LiTiO2 (I41/amd) by r2SCAN -> formation energy -2.9 eV/atom
Ga4RhLaGe2 (#123) by r2SCAN -> formation energy -0.5 eV/atom
Co3H (#194) by r2SCAN -> formation energy 0.0 eV/atom
Ni3IrY4 (#139) by r2SCAN+rVV10 (remark: doubtful: it includes the strain energy of another functional's geometry) -> formation energy -0.5 eV/atom
InAgK2F6 (#148) by r2SCAN -> formation energy -2.6 eV/atom
InAlCdGeSbAs3 (#1) by OFR2 -> formation energy -0.2 eV/atom
ordered Ta0.75Nb0.25N (#187) by RPA@r2SCAN -> formation energy -1.3 eV/atom
LiSb4Se7 (#164) by r2SCAN+rVV10 -> formation energy -0.4 eV/atom
AlN (#203) by r2SCAN -> formation energy -1.3 eV/atom [experimental value: AlN (P63mc): formation enthalpy = -318 kJ/mol (298 K, Kubaschewski thermochemical tables)]
Ag2Gd (#139) by r2SCAN -> formation energy -0.2 eV/atom
TiHfScN3 (#44) by r2SCAN -> formation energy -2.0 eV/atom
PuSrRbBr6 (#163) by r2SCAN+U -> formation energy -2.1 eV/atom
Zn4PtSr (#187) by SevenNet-l3i5 (machine-learned potential) -> formation energy -0.5 eV/atom
MoV2Te6 (#12) by r2SCAN+rVV10 -> formation energy -0.3 eV/atom
NiPd3Ge8 (#5) by r2SCAN -> formation energy -0.1 eV/atom
SnCdCu2SeTe3 (#40) by vdW-DF-cx (remark: doubtful: it includes the strain energy of another functional's geometry) -> formation energy -0.1 eV/atom